NbMo2Si6 [C222] by hybrid DFT (HSE06) → density of states within about 0.2 eV of the Fermi level 0.220 states/eV per atom
tetragonal ZnSnAs2(110) on a cubic CuBr(110) substrate by r²SCAN+rVV10 with HSE06 band edges (remark: not checked against measurements) → valence offset (film less substrate) 0.67 eV, conduction offset (film less substrate) -0.87 eV
Sr2ZnHfS5 [Cmc21] by HSE06 with spin–orbit coupling → undoped conductivity over relaxation time (a, 900 K) 9.3e-05 ×10¹⁸ per Ω m s, undoped conductivity over relaxation time (b, 900 K) 9.2e-06 ×10¹⁸ per Ω m s, undoped conductivity over relaxation time (c, 900 K) 3.2e-05 ×10¹⁸ per Ω m s
NaLaNiWO6 [P21/m], (100) surface, ending in 2 O over O and LaNiW by r²SCAN+U → outer atoms move out from slab middle (O) -0.05 Å
ZnO [P42/mmc] by LDA+U → lowest optical phonon at the zone centre (negative if imaginary) 113.6 cm⁻¹
SrBi2Nb2O9 [Cmc21] by hybrid DFT (HSE06) → volume 14.0 Å³/atom; vs experiment: volume = 13.53 Å³/atom (diffraction)
K2ZnCoF6 [P4/mmm] by r²SCAN+U → distance to the next valence band of its spin 0.00 eV
SrPt5Ga2 [Immm] by DFT (r2SCAN) → energy of formation -0.75 eV/atom